DFT results

Compound  Symmetry  System  Method  Remark  Result  experimental value
Ge2Sb2Se5  P-3m1  -1% [1-100] uniaxial strain  rev-vdW-DF2  -  unit-cell parameter a 3.982 Å; c-axis lattice parameter 32.81 Å; ρ_calc 5.738 g/cm³; mean nearest-neighbour (NN) spacing 2.765 Å; minimum first-shell coordination distance d_min of Ge 2.633 Å; distance from germanium to the furthest atom in its first coordination sphere 2.826 Å  -
BaZnSi  P63/mmc  -  DFT-PBEsol  -  unit-cell parameter a 4.302 Å; c-axis lattice parameter 9.676 Å; ρ_calc 4.943 g/cm³; mean nearest-neighbour (NN) spacing 2.811 Å  a = 4.387, c = 9.683 Å (diffraction)
HfSnS4  P3m1  -  r²SCAN+D3(BJ)  -  unit-cell parameter a 3.639 Å; c-axis lattice parameter 11.89 Å; ρ_calc 5.182 g/cm³; mean nearest-neighbour (NN) spacing 2.551 Å; minimum first-shell coordination distance d_min of S 2.538 Å; distance from sulfur to the furthest atom in its first coordination sphere 2.564 Å  -
Ag8Li  P-3m1  -  DFT-r2SCAN  -  unit-cell parameter a 2.906 Å; c-axis lattice parameter 20.99 Å; ρ_calc 9.412 g/cm³; mean nearest-neighbour (NN) spacing 2.852 Å; minimum first-shell coordination distance d_min of Ag 2.772 Å; distance from silver to the furthest atom in its first coordination sphere 2.922 Å  -
Ta3CN2  P-6m2  Si_{C}, 12.5% Si substitution  DFT-r2SCAN  -  unit-cell parameter a 2.989 Å; c-axis lattice parameter 17.41 Å; mean dopant–neighbour distance over the 6 closest atoms 2.386 Å; change in cell volume per atom 2.080 %  -
Ti3GeC2 MAX phase  -  -  optB88-vdW  -  unit-cell parameter a 3.099 Å; c-axis lattice parameter 17.817 Å  a = 3.07, c = 17.76 Å
IrSn2  Fm-3m  Co_{Ir}, 1 of 8 replaced  DFT-r2SCAN  -  unit-cell parameter a 6.337 Å; mean dopant–neighbour distance over the 8 closest atoms 2.683 Å; change in cell volume per atom -1.177 %  -
Cd2InVAs4  I-4  (001)-plane biaxial strain: +1.5%  DFT-r2SCAN  -  unit-cell parameter a 6.121 Å; c-axis lattice parameter 11.34 Å; ρ_calc 5.397 g/cm³; mean nearest-neighbour (NN) spacing 2.475 Å; minimum first-shell coordination distance d_min of Cd 2.670 Å; distance from cadmium to the furthest atom in its first coordination sphere 2.697 Å  -
MgHg6Se5Te2  R3m  (0001)-plane biaxial strain: -0.8%  DFT-r2SCAN  -  unit-cell parameter a 4.407 Å; c-axis lattice parameter 76.39 Å; ρ_calc 7.282 g/cm³; mean nearest-neighbour (NN) spacing 2.683 Å; minimum first-shell coordination distance d_min of Mg 2.565 Å; distance from magnesium to the furthest atom in its first coordination sphere 2.745 Å  -
PdAs2  C2/c  -  DFT-r2SCAN  -  unit-cell parameter a 7.157 Å; unit cell dimension b 6.208 Å; c-axis lattice parameter 6.224 Å; ρ_calc 7.121 g/cm³; mean nearest-neighbour (NN) spacing 2.442 Å; conventional-cell β 120.2 degrees  PdAs2 (pyrite, Pa-3): density = 7.935 g/cm³ (298 K)
MgRh2BiO6  R3  C_{O} (3-fold site), 1 of 24 replaced  DFT-r2SCAN  -  unit-cell parameter a 5.412 Å; c-axis lattice parameter 13.60 Å; change in cell volume per atom 1.051 %  -
MgHg2Zn3Te6  P3m1  -  DFT-r2SCAN  -  unit-cell parameter a 4.458 Å; c-axis lattice parameter 22.10 Å; ρ_calc 6.056 g/cm³; mean nearest-neighbour (NN) spacing 2.706 Å  -
Zn2SiO4  I-42d  Mo substituting for Si, 1 in 6  DFT-HSE06  -  unit-cell parameter a 7.056 Å; c-axis lattice parameter 6.584 Å; mean dopant–neighbour distance over the 4 closest atoms 1.901 Å; change in cell volume per atom 2.500 %  -
Ba2VO4  P21/c  Br substituting for O (site 4 of 4), 1 in 16  DFT-HSE06  -  unit-cell parameter a 6.193 Å; unit cell dimension b 7.673 Å; c-axis lattice parameter 12.21 Å; average distance from the dopant site to its nearest neighbor 2.733 Å; change in cell volume per atom 7.568 %  -
Mn3FeAl4  P4/mmm  Co_{Fe}, 1 of 4 replaced  DFT-PBEsol  -  unit-cell parameter a 2.797 Å; c-axis lattice parameter 12.56 Å; mean dopant–neighbour distance over the 8 closest atoms 2.429 Å; change in cell volume per atom 0.580 %  -
α-Sr2VO4  I4/mmm  -  DFT-r2SCAN  -  unit-cell parameter a 3.795 Å; c-axis lattice parameter 12.70 Å; ρ_calc 5.270 g/cm³; mean nearest-neighbour (NN) spacing 2.096 Å  a = 3.834, c = 12.57 Å (tetragonal, polycrystal, powder X-ray diffraction)
CrRh6Sn  P4/mmm  -  DFT-r2SCAN  -  unit-cell parameter a 3.846 Å; c-axis lattice parameter 7.711 Å  -
SrMg6In2  P4/mmm  -  DFT-PBEsol  doubtful: the k-mesh, or the interpolation on it, may be too coarse  unit-cell parameter a 4.638 Å; c-axis lattice parameter 10.61 Å  -
Y11ErO18  P31m  -  DFT-PBEsol  -  unit-cell parameter a 6.297 Å; c-axis lattice parameter 11.56 Å  -
Ba2SeH2  P-3m1  -  DFT-r2SCAN  -  unit-cell parameter a 4.593 Å; c-axis lattice parameter 7.518 Å; ρ_calc 4.299 g/cm³; mean nearest-neighbour (NN) spacing 2.829 Å; minimum first-shell coordination distance d_min of Ba 2.715 Å; distance from barium to the furthest atom in its first coordination sphere 2.808 Å  -
dicesium uranium hexabromide  Fm-3m  -  DFT-PBEsol  -  unit-cell parameter a 11.00 Å  a = 11.07 Å (X-ray powder diffraction)
SrZnGe2O6  R-3  -  DFT-HSE06  -  unit-cell parameter a 5.042 Å; c-axis lattice parameter 18.00 Å; ρ_calc 4.958 g/cm³; mean nearest-neighbour (NN) spacing 1.957 Å  -
L21 VRu2Ga  -  -  DFT-r2SCAN  -  unit-cell parameter a 5.980 Å; ρ_calc 10.03 g/cm³; mean nearest-neighbour (NN) spacing 2.589 Å  a = 5.989 Å
Ta2Nb2SiC2  R3m  (0001)-plane biaxial strain: +2.4%  DFT-r2SCAN  -  unit-cell parameter a 3.190 Å; c-axis lattice parameter 34.01 Å; ρ_calc 9.968 g/cm³; mean nearest-neighbour (NN) spacing 2.271 Å; minimum first-shell coordination distance d_min of C 2.185 Å; distance from carbon to the furthest atom in its first coordination sphere 2.222 Å  -